First-principles data

| Formula | Symmetry | System | Functional | Remark | Result | experimental value |
|---|---|---|---|---|---|---|
| sphalerite-type CdTe | - | As(Te)–Ag(Cd) pair | DFT-HSE06 | - | (-/2-) defect level above the top of the valence band 0.99 eV; (-/2-) defect level below the bottom of the conduction band 0.52 eV | - |
| Ca2AuN | R3m | - | DFT-r2SCAN | - | ΔH_f -0.9 eV/atom | - |
| orthorhombic BeHgS2 (beryllium mercury sulfide) | No. 31 | - | DFT-PBEsol | - | effective mass of electrons 0.21 m_e | - |
| orthorhombic Y-Cu compound YCu | No. 63 | - | DFT-r2SCAN | - | ΔH_f -0.3 eV/atom | YCu (Pm-3m): formation enthalpy = -39 kJ/mol |
| monoclinic Hf4Zr2In3N3 (hafnium zirconium indium nitride) | No. 15 | - | DFT-r2SCAN | - | average Hf Bader charge 1.48 e; average Zr Bader charge 1.44 e; average In Bader charge -0.93 e; average N Bader charge -2.01 e | - |
| trigonal Pt-Al compound Pt2Al3 | No. 164 | at a temperature of 300 K | DFT-r2SCAN | - | size of cubic forces relative to harmonic forces in per cent for classical thermal motion 18; 4ph percentage of the scattering rate of heat-carrying modes 5; tunnelling contribution as a percentage of thermal conductivity 1 | - |
| As2Se2S | C2/m | - | r²SCAN+rVV10 | without LO-TO splitting | highest-frequency Γ mode without LO–TO splitting 328 cm^-1 | - |
| tetragonal Y-Ir-Ga-Al compound Y2Ir4Ga3Al | No. 115 | - | DFT-r2SCAN | - | average QTAIM atomic volume of Y 15.2 Å³; average QTAIM atomic volume of Ir 25.6 Å³; average QTAIM atomic volume of Ga 13.2 Å³; average QTAIM atomic volume of Al 6.8 Å³ | - |
| hexagonal antiperovskite Ba3SbN | No. 194 | - | r²SCAN+rVV10 | - | average volume per atom 33 Å³ per atom | - |
| cubic Sm-Au-Bi compound Sm3Au3Bi4 | No. 220 | Bi(i) | r²SCAN+rVV10 with HSE06 band edges | 4f levels left out | (3+/2+) defect level above the top of the valence band 0.35 eV; (3+/2+) defect level below the bottom of the conduction band 0.42 eV; (2+/+) defect level above the top of the valence band 0.40 eV; (2+/+) defect level below the bottom of the conduction band 0.37 eV; (+/0) defect level above the top of the valence band 0.77 eV; (+/0) defect level below the bottom of the conduction band 0.00 eV | - |
| orthorhombic Gd3InO6 (gadolinium indium oxide) | No. 36 | - | DFT-r2SCAN | without LO-TO splitting | highest-frequency Γ mode without LO–TO splitting 604 cm^-1 | - |
| amorphous Si0.472N0.528:H (6.2 at.% H, ρ = 2.8 g/cm³) | - | - | r²SCAN+rVV10 | a learned potential made the glass; this method failed its lab check; its conductivities tend to be low | κ_AF at 300 K 1.25 W/mK; thermal diffusivity at 300 K 0.621 mm²/s | - |
| trigonal Ni2H (nickel hydride) | No. 164 | - | DFT-r2SCAN | - | G 82.2 GPa; Young modulus 218 GPa; Poisson coefficient 0.33; ρ 8.53 g cm⁻³; bulk modulus (K) 212 GPa; A_U 0.24 | - |
| Cu6ZnAl5 | Immm | - | DFT-r2SCAN | - | imaginary part of the interband dielectric function at 3 eV 14; imaginary part of the interband dielectric function at 5 eV 5.4 | - |
| rhombohedral Zn5S2Se2Te | No. 160 | (10-10) biaxial strain, ε = +3% | Stillinger-Weber (force field) | - | frequency of the lowest Γ-point optical mode (negative values denote imaginary frequencies) 45.57 cm^-1 | - |
| cubic CaMgCoH6 (calcium magnesium cobalt hydride) | No. 216 | - | DFT-r2SCAN | - | average volume per atom 8 Å³ per atom | - |